Calculated properties

monoclinic NaNd$_{2}$OsO$_{6}$ (space group P2$_{1}$/c)
functional: r2SCAN meta-GGA
Curie Weiss temperature without 4f moments: -76 K

monoclinic Mn$_{3}$Pd$_{2}$PtNi$_{6}$ (space group C2/m)
functional: r2SCAN meta-GGA
magnetic moment: 1.37 μB per atom

tetragonal TaK<sub>2</sub>RbSe<sub>4</sub> (space group I-42m)
functional: HSE06 hybrid DFT
calculated least direct gap: 2.81 eV
calculated band gap with spin-orbit coupling: 2.75 eV
calculated least direct gap with spin-orbit coupling: 2.75 eV

hexagonal NbRhAl (space group P6$_{3}$/mmc)
functional: r2SCAN meta-GGA
formation energy: -0.69 eV per atom

orthorhombic Sr$_{2}$YCu$_{2}$GaO$_{7}$ (space group Ima2)
functional: r2SCAN meta-GGA
electron mass (along c): 0.70 m_e
electron mass (along b): 0.70 m_e
electron mass (along a): 44 m_e

russellite bismuth tungstate, tungsten antisite on the bismuth site (WBi), site 4a at 0.02 0.58 0.49
functional: r²SCAN with HSE06 band edges
remark: further charges may be stable
unpaired electrons (charge +3): 0.00
unpaired electrons (charge +2): 1

triclinic CdIn$_{2}$Te$_{2}$Se$_{2}$ (space group P1)
functional: r²SCAN+rVV10
mean Bader basin volume (Cd): 23.2 Å³
mean Bader basin volume (In): 22.8 Å³
mean Bader basin volume (Te): 42.1 Å³
mean Bader basin volume (Se): 35.3 Å³

hexagonal SrCuP (space group P6$_{3}$/mmc), free carriers (electrons)
functional: r²SCAN + SOC
remark: The undoped crystal's own electrons and holes change the coefficient by 10 μV/K or more up to 10²⁰ per cm³ at 300 K, up to 10²⁰ at 600 K and up to 10²¹ at 900 K, and the second set's often at heavier doping and lower temperature too. Those values, of which some even have their sign reversed, hang on the overlap, and on giving electrons and holes the same relaxation time. r2SCAN can close a real gap. HSE06 gives these bands a gap of 0.35 eV
highest power factor over relaxation time (300 K): 8.4 ×10¹⁰ W/(m K² s)
highest power factor over relaxation time (600 K): 26 ×10¹⁰ W/(m K² s)
highest power factor over relaxation time (900 K): 41 ×10¹⁰ W/(m K² s)

monoclinic H$_{4}$CdO$_{2}$F$_{2}$ (space group C2/m)
functional: rev-vdW-DF2
calculated band gap: 3.59 eV

monoclinic MoReS$_{4}$ (space group C2/m)
functional: HSE06+D3(BJ)
remark: doubtful: it includes the strain energy of another functional's geometry
formation energy: -0.76 eV per atom

monoclinic NaFeTc$_{2}$O$_{8}$ (space group C2/m)
functional: r²SCAN+U
volume: 14.8 Å³ per atom

triclinic C$_{3}$H$_{19}$NNa$_{2}$O$_{12}$P$_{2}$ (space group P$\bar{1}$)
functional: r²SCAN+rVV10
energy above hull: 73 meV/atom
cohesive energy: 4.11 eV/atom
density: 1.92 g/cm³

orthorhombic ZrGaInAl (space group Pmmm)
functional: HSE06 hybrid DFT
remark: without LO-TO splitting
highest zone-center phonon: 274 cm⁻¹

rhombohedral Li$_{4}$Pu$_{3}$ZrS$_{8}$ (space group R$\bar{3}$m)
functional: r2SCAN meta-GGA
calculated band gap with spin-orbit coupling: 0.00 eV

chalcopyrite magnesium silicon arsenide, +3% biaxial strain in the (001) plane, other dimensions held
functional: r2SCAN meta-GGA
calculated band gap: 1.51 eV
measured: unstrained MgSiAs2 (I-42d): optical gap 1.83 eV (at an unstated temperature)

RuO(PO4) (space group C2/c), at 300 K
functional: r2SCAN meta-GGA
frequency below which heat is carried in 100 nm grains (50%): 105 cm-1
frequency below which heat is carried in 100 nm grains (90%): 375 cm-1